Simulation summary

According to r²SCAN with spin–orbit coupling, electron carriers in Ba5 F1 Sb3 (I4/mcm) (remark: The undoped crystal's own electrons and holes change the coefficient by 10 μV/K or more up to 10¹⁸ per cm³ at 900 K, and the second set's often at heavier doping and lower temperature too. Those values hang on the gap, and on giving electrons and holes the same relaxation time. r2SCAN usually makes a gap too narrow. HSE06 gives these bands a gap of 0.95 eV) has a maximum S²σ/τ at room temperature for abs(S) ≥ 100 μV/K of 11 ×10¹⁰ W/(m K² s). According to r²SCAN with independent particles and HSE06's gap, where absorption reaches 1 per μm, Cu2 O5 S2 Sc2 Sr3 (I4/mmm) (on the r2SCAN structure) has a calculated optical (excitonic) gap of 3.15 eV. In experiments on it, the band gap is 3.1 eV. According to optB86b-vdW, Ge3 Mo5 (P6_3/mcm) has a heat of formation of -0.02 eV atom⁻¹. At the DFT-r2SCAN level, ordered Ag2ZnSiSe1.5S2.5 (P1) (+1.5% uniaxial strain along [100]) shows a cell parameter a of 6.600 Å, a b lattice parameter of 6.706 Å, a lattice parameter c of 8.018 Å, a ρ of 4.753 g cm⁻³, a mean distance to the closest neighbouring atom of 2.293 Å and a shortest bond length from Ag to its first coordination sphere of 2.520 Å. At the DFT-r2SCAN level, H1 La4 N3 (R-3m) shows a volume of 18.5 A^3/atom. According to HSE06 with spin–orbit coupling, electron carriers in Ge1 Se2 Zn1 (P3m1) has a maximum S²σ/τ at room temperature for abs(S) ≥ 100 μV/K of 7.6 ×10¹⁰ W/(m K² s). According to DFT-r2SCAN, the Ba4 Cl1 Sb1 Te2 (100) surface (I4/mmm) (13.7 Å film) has an E_vac − E_VBM of 3.34 eV. According to DFT (LDA), Al4 As4 B1 Sb1 (Imm2) (remark: doubtful) has a hole conductivity effective mass (directional harmonic mean) of 0.359 mₑ.